Computed values

| formula | symmetry | system | lab value | method | result |
|---|---|---|---|---|---|
| GaHgBa₄ | P4/mmm | - | - | r²SCAN | net magnetic moment μ 0.00 μB/atom |
| half-Heusler PtLuSb | - | - | - | GGA-PBEsol | ν_H 0.296; longitudinal wave speed c_L in a polycrystal 3.925 km s⁻¹; transverse wave speed c_T in a polycrystalline solid 2.113 km s⁻¹; Debye temperature from elastic wave velocities 249.0 K |
| AlCuAg | F4̄3m | - | - | r²SCAN | lowest optical phonon frequency at Γ (imaginary shown as negative) 168.7 cm-1; electron-phonon coupling strength λ 0.517; electronic MFP λ_e (T = 300 K) 11.80 nm |
| GaSrSiH | P3m1 | under biaxial strain of +2% in the (0001) plane, other dimensions fixed | - | PET-MAD-S 1.6 (machine-learned potential) | strain-induced change in total energy 7.421 meV atom⁻¹; average in-plane stress (tensile positive) 3.024 GPa |
| Na5Li5Sb2 | P-3m1 | - | - | r²SCAN | net magnetic moment μ 0.00 μB/atom |
| rubidium fluorosilicate (Rb₂SiF₆) | Fm3̄m | in the unit cell of K₂SiF₆ | - | GW (G₀W₀@PBE) | computed band gap 12.20 eV |
| hexagonal close-packed osmium | - | under biaxial strain of -0.8% in the (0001) plane | - | optB86b-vdW | D(E) averaged from about 0.2 eV below to about 0.2 eV above E_F 0.602 states/eV per atom; average Fermi velocity 7.942 10⁵ m/s; unscreened plasma energy averaged over polarisation directions 8.611 eV; Drude ħω_p (ab-plane component) 8.150 eV; unscreened plasma frequency along c 9.465 eV; orientation-averaged ρλ product 5.433 10⁻¹⁶ Ω m² |
| SrBaNF | R3m | - | - | r²SCAN | static dielectric constant ε_0 30.8 |
| 2H-silicon carbide | - | - | volume 10.34 Å³/atom (diffraction) | GGA-PBE | average volume per atom 10.5 Å^3/atom |
| AuMg₃ | P6₃/mmc | - | - | r²SCAN | density 5.92 g/cm^3; cohesive energy 2.51 eV atom⁻¹; D(E_F) 0.305 per eV per atom |
| LiH₂OBr | Cmcm | V(Li)⁰ (2-fold site), pure-element reservoirs, 40-atom supercell | - | GGA-PBE | formation enthalpy 4.65 eV |
| delta′-NbN | P63/mmc | at 12 GPa | NbN (cubic, Fm-3m) at ambient pressure: resistivity 58 μΩ cm; NbN (phase not stated) at ambient pressure: resistivity 58 μΩ cm, electron–phonon coupling constant 0.95 (femtosecond pump-probe reflectivity) | r²SCAN | phonon contribution to the basal-plane electrical resistivity at 300 K 16.53 μΩ cm; phonon-induced electrical resistivity in the c direction at 300 K 13.40 μΩ cm; electron-phonon coupling strength λ 0.175; electronic MFP λ_e (T = 300 K) 17.31 nm |